DFT results

With r2SCAN, we obtain for β-YF3-type gadolinium fluoride (T = 600 K) a lattice thermal conductivity κ$_{L}$ of 2.2 W/m-K, a κ$_{L}$ (isotopically pure) of 2.2 W/m-K, a phonon thermal conductivity κ$_{ph}$ in grains of size 100 nm of 1.9 W/m-K, a thermal diffusivity due to phonons of 0.69 mm²/s, an isochoric heat capacity Cv of 3.18 MJ/(m³ K) and a specific-heat-weighted anharmonic phonon linewidth in percent of frequency of 6.3.
With r2SCAN, we obtain for CuTaO$_{3}$F (P$\bar{1}$) (T = 300 K) a lattice thermal conductivity κ$_{L}$ of 8.3 W/m-K, a κ$_{L}$ (isotopically pure) of 8.3 W/m-K, a phonon thermal conductivity κ$_{ph}$ in grains of size 100 nm of 5.4 W/m-K, a thermal diffusivity due to phonons of 3.2 mm²/s, an isochoric heat capacity Cv of 2.57 MJ/(m³ K) and a specific-heat-weighted anharmonic phonon linewidth in percent of frequency of 1.7.
With r²SCAN+U, we obtain for CaNi$_{3}$(CO$_{3}$)$_{4}$ (R32) (T = 300 K) a lattice thermal conductivity κ$_{L}$ of 2.9 W/m-K, a κ$_{L}$ (isotopically pure) of 2.9 W/m-K, a thermal diffusivity due to phonons of 1.1 mm²/s and an isochoric heat capacity Cv of 2.57 MJ/(m³ K).
With r2SCAN, we obtain for LiIO$_{3}$ (lithium iodate) (P6$_{3}$) (T = 300 K) a lattice thermal conductivity κ$_{L}$ of 2.3 W/m-K, a κ$_{L}$ (isotopically pure) of 2.3 W/m-K, a phonon thermal conductivity κ$_{ph}$ in grains of size 100 nm of 2.0 W/m-K, a thermal diffusivity due to phonons of 0.96 mm²/s, an isochoric heat capacity Cv of 2.39 MJ/(m³ K) and a specific-heat-weighted anharmonic phonon linewidth in percent of frequency of 5.4. Experimentally, it has a thermal conductivity of 0.65 W/(m K) (along c, 298 K).
Calculations on VFe$_{4}$AlSi$_{2}$ (R$\bar{3}$m) (T = 600 K) with r2SCAN yield a lattice thermal conductivity κ$_{L}$ of 24 W/m-K, a κ$_{L}$ (isotopically pure) of 25 W/m-K, a phonon thermal conductivity κ$_{ph}$ in grains of size 100 nm of 19 W/m-K, a thermal diffusivity due to phonons of 6.6 mm²/s, an isochoric heat capacity Cv of 3.70 MJ/(m³ K) and a specific-heat-weighted anharmonic phonon linewidth in percent of frequency of 0.47.
With r2SCAN, we obtain for AgCuF$_{4}$ (P2$_{1}$/c) (T = 300 K) a lattice thermal conductivity κ$_{L}$ of 2.4 W/m-K, a κ$_{L}$ (isotopically pure) of 2.4 W/m-K, a phonon thermal conductivity κ$_{ph}$ in grains of size 100 nm of 2.1 W/m-K, a thermal diffusivity due to phonons of 0.85 mm²/s, an isochoric heat capacity Cv of 2.79 MJ/(m³ K) and a specific-heat-weighted anharmonic phonon linewidth in percent of frequency of 4.8.
Calculations on MgTe (magnesium telluride) (R$\bar{3}$m) (T = 300 K) with r²SCAN+rVV10 yield a lattice thermal conductivity κ$_{L}$ of 6.6 W/m-K, a κ$_{L}$ (isotopically pure) of 6.7 W/m-K, a phonon thermal conductivity κ$_{ph}$ in grains of size 100 nm of 3.6 W/m-K, a thermal diffusivity due to phonons of 5.6 mm²/s, an isochoric heat capacity Cv of 1.18 MJ/(m³ K) and a specific-heat-weighted anharmonic phonon linewidth in percent of frequency of 1.5.
Calculations on ZnNbO3F (C2/m) (at 300 K) with r2SCAN yield a lattice thermal conductivity κ$_{L}$ of 5.0 W/m-K, a κ$_{L}$ (isotopically pure) of 5.0 W/m-K, a phonon thermal conductivity κ$_{ph}$ in grains of size 100 nm of 3.8 W/m-K, a thermal diffusivity due to phonons of 2.0 mm²/s, an isochoric heat capacity Cv of 2.43 MJ/(m³ K) and a specific-heat-weighted anharmonic phonon linewidth in percent of frequency of 2.9.
With r²SCAN+U, we obtain for Sr2Mn(BO3)2 (C2/m) (at 300 K) a lattice thermal conductivity along the a axis of 3.1 W/m-K, a κ$_{ph}$ ∥ b of 3.0 W/m-K and a lattice thermal conductivity along the c axis of 2.8 W/m-K.
With r²SCAN+rVV10, we obtain for K$_{2}$CoS$_{2}$ (Ibam) (T = 300 K) a lattice thermal conductivity κ$_{L}$ of 1.9 W/m-K, a κ$_{L}$ (isotopically pure) of 1.9 W/m-K, a phonon thermal conductivity κ$_{ph}$ in grains of size 100 nm of 1.5 W/m-K, a thermal diffusivity due to phonons of 1.2 mm²/s, an isochoric heat capacity Cv of 1.55 MJ/(m³ K) and a specific-heat-weighted anharmonic phonon linewidth in percent of frequency of 2.8.
Calculations on Ti$_{3}$O$_{3}$N$_{2}$ (Cmc2$_{1}$) (T = 300 K) with r2SCAN yield a lattice thermal conductivity κ$_{L}$ of 8.3 W/m-K, a κ$_{L}$ (isotopically pure) of 8.4 W/m-K, a phonon thermal conductivity κ$_{ph}$ in grains of size 100 nm of 5.2 W/m-K, a thermal diffusivity due to phonons of 3.2 mm²/s, an isochoric heat capacity Cv of 2.61 MJ/(m³ K) and a specific-heat-weighted anharmonic phonon linewidth in percent of frequency of 2.7.
Calculations on MgSn$_{2}$O$_{3}$ (Pnma) (T = 600 K) with r2SCAN yield a lattice thermal conductivity along the a axis of 1.5 W/m-K, a κ$_{ph}$ ∥ b of 3.0 W/m-K and a lattice thermal conductivity along the c axis of 1.6 W/m-K.
Calculations on Co(IO$_{3}$)$_{2}$ (cobalt(II) iodate) (P2$_{1}$) (T = 300 K) with r2SCAN yield a lattice thermal conductivity along the a axis of 2.6 W/m-K, a κ$_{ph}$ ∥ b of 1.5 W/m-K and a lattice thermal conductivity along the c axis of 2.4 W/m-K.
With r2SCAN, we obtain for 6H-barium ruthenate (T = 300 K) (remark: metallic, and in good metals electrons carry most of the heat; the lattice part leaves out scattering by electrons, so may be too high) a lattice thermal conductivity κ$_{L}$ of 2.8 W/m-K, a κ$_{L}$ (isotopically pure) of 2.9 W/m-K, a phonon thermal conductivity κ$_{ph}$ in grains of size 100 nm of 2.3 W/m-K, a thermal diffusivity due to phonons of 1.1 mm²/s, an isochoric heat capacity Cv of 2.56 MJ/(m³ K) and a specific-heat-weighted anharmonic phonon linewidth in percent of frequency of 3.2.
Calculations on InGa7O12 (P-1) (at 300 K) with r2SCAN yield a lattice thermal conductivity κ$_{L}$ of 11 W/m-K, a κ$_{L}$ (isotopically pure) of 11 W/m-K, a phonon thermal conductivity κ$_{ph}$ in grains of size 100 nm of 5.7 W/m-K, a thermal diffusivity due to phonons of 3.8 mm²/s, an isochoric heat capacity Cv of 2.81 MJ/(m³ K) and a specific-heat-weighted anharmonic phonon linewidth in percent of frequency of 1.4.
Calculations on AgCrO2 (P2/c) (at 600 K) with r²SCAN+U yield a lattice thermal conductivity κ$_{L}$ of 18 W/m-K, a κ$_{L}$ (isotopically pure) of 18 W/m-K, a phonon thermal conductivity κ$_{ph}$ in grains of size 100 nm of 13 W/m-K, a thermal diffusivity due to phonons of 5.6 mm²/s, an isochoric heat capacity Cv of 3.22 MJ/(m³ K) and a specific-heat-weighted anharmonic phonon linewidth in percent of frequency of 1.5.
Calculations on Mn$_{2}$PdO$_{6}$ (P$\bar{3}$1m) (T = 300 K) with r²SCAN+U+rVV10 yield a lattice thermal conductivity along the a axis of 150 W/m-K, a κ$_{ph}$ ∥ b of 150 W/m-K and a lattice thermal conductivity along the c axis of 5.0 W/m-K.
Calculations on Ba$_{5}$Ti$_{2}$N$_{6}$ (P$\bar{1}$) (T = 300 K) with r2SCAN yield a lattice thermal conductivity κ$_{L}$ of 1.3 W/m-K, a κ$_{L}$ (isotopically pure) of 1.3 W/m-K, a phonon thermal conductivity κ$_{ph}$ in grains of size 100 nm of 1.1 W/m-K, a thermal diffusivity due to phonons of 0.73 mm²/s, an isochoric heat capacity Cv of 1.74 MJ/(m³ K) and a specific-heat-weighted anharmonic phonon linewidth in percent of frequency of 3.5.
Calculations on SrCa2S3 (P-3m1) (at 600 K) with r2SCAN yield a lattice thermal conductivity κ$_{L}$ of 4.2 W/m-K, a κ$_{L}$ (isotopically pure) of 4.2 W/m-K, a phonon thermal conductivity κ$_{ph}$ in grains of size 100 nm of 3.2 W/m-K, a thermal diffusivity due to phonons of 2.5 mm²/s, an isochoric heat capacity Cv of 1.66 MJ/(m³ K) and a specific-heat-weighted anharmonic phonon linewidth in percent of frequency of 2.3.
With r2SCAN, we obtain for Gd$_{2}$Hf$_{2}$O$_{7}$ (gadolinium hafnate) (C2/m) (T = 600 K) a lattice thermal conductivity along the a axis of 3.1 W/m-K, a κ$_{ph}$ ∥ b of 2.6 W/m-K and a lattice thermal conductivity along the c axis of 2.9 W/m-K.
Calculations on MgCoGe2O6 (P-1) (at 300 K) with r²SCAN+U yield a lattice thermal conductivity along the a axis of 14 W/m-K, a κ$_{ph}$ ∥ b of 9.5 W/m-K and a lattice thermal conductivity along the c axis of 9.4 W/m-K.
With r2SCAN, we obtain for AgCu2SbS4 (I-42m) (at 300 K) a lattice thermal conductivity along the a axis of 1.7 W/m-K, a κ$_{ph}$ ∥ b of 1.7 W/m-K and a lattice thermal conductivity along the c axis of 1.3 W/m-K.
With r2SCAN, we obtain for SrGa$_{4}$S$_{7}$ (Pmn2$_{1}$) (T = 300 K) a lattice thermal conductivity along the a axis of 0.72 W/m-K, a κ$_{ph}$ ∥ b of 1.3 W/m-K and a lattice thermal conductivity along the c axis of 1.1 W/m-K.
Calculations on alpha-iron tetraphosphide (T = 600 K) with r2SCAN yield a lattice thermal conductivity κ$_{L}$ of 16 W/m-K, a κ$_{L}$ (isotopically pure) of 16 W/m-K, a phonon thermal conductivity κ$_{ph}$ in grains of size 100 nm of 10 W/m-K, a thermal diffusivity due to phonons of 5.8 mm²/s, an isochoric heat capacity Cv of 2.71 MJ/(m³ K) and a specific-heat-weighted anharmonic phonon linewidth in percent of frequency of 0.53.